Within v2-sregTM, ZrIr₂Au (P4/mmm) (under uniaxial strain of -2% in the [001] direction) is found to have a theoretical E_gap of 0.00 eV.
Within r2SCAN+U, MgGaMoO4 (Imma) is found to have a per-atom electron population of the occupied Ga(4s) states of 0.5, a centroid of the occupied Ga 4s PDOS (E_VBM = 0) of -6.96 eV, a per-atom electron population of the occupied Ga(4p) states of 0.8, a centroid of the occupied Ga 4p PDOS (E_VBM = 0) of -4.97 eV, a per-atom electron population of the occupied Mo(4d) states of 4.1 and a centroid of the occupied Mo 4d PDOS (E_VBM = 0) of -2.83 eV.
C54 titanium disilicide was studied in r2SCAN, where its mean atomic volume equals 14.0 A^3/atom. When it is measured, the volume is 14.14 Å³/atom (diffraction).
Ni₆GaAl₅ (Cmmm) was studied in r2SCAN, where its interband part of Im ε(ω) at a photon energy of 0.5 eV equals 6.8, its interband part of Im ε(ω) at a photon energy of 0.75 eV equals 2.2, its interband part of Im ε(ω) at a photon energy of 1 eV equals 1.6, its interband part of Im ε(ω) at a photon energy of 1.25 eV equals 3.4, its interband part of Im ε(ω) at a photon energy of 1.5 eV equals 3.9 and its interband part of Im ε(ω) at a photon energy of 2 eV equals 6.0.